1. NaMn2Cl6 in C2/m, #12: r²SCAN+U atomic volume 23.9 A^3/atom
2. Cs2ZnH4 in Pnma: r²SCAN atomic volume 21.4 A^3/atom
3. SrAl2O4 in Pnma, #62: r²SCAN atomic volume 10.2 A^3/atom [measured: SrAl2O4 (P21): volume = 13.71 Å³/atom (diffraction)]
4. V7Zn in I4/mmm: SG4 atomic volume 13.1 A^3/atom
5. Ba2CaMnFe2F14 in C2/c: r²SCAN+U atomic volume 13.8 A^3/atom
6. K2MoS4 in Pnma: r²SCAN atomic volume 28.4 A^3/atom [measured: volume = 27.52 Å³/atom (153 K, diffraction)]
7. Al2C in P-3m1, #164: PBEsol atomic volume 12.2 A^3/atom
8. AlB4NSb4 in R3m, #160, under an applied pressure of 5 GPa: PBEsol (remark: doubtful: it relaxed to a cell whose proportions differ from the given one's by over 8%) atomic volume 16.3 A^3/atom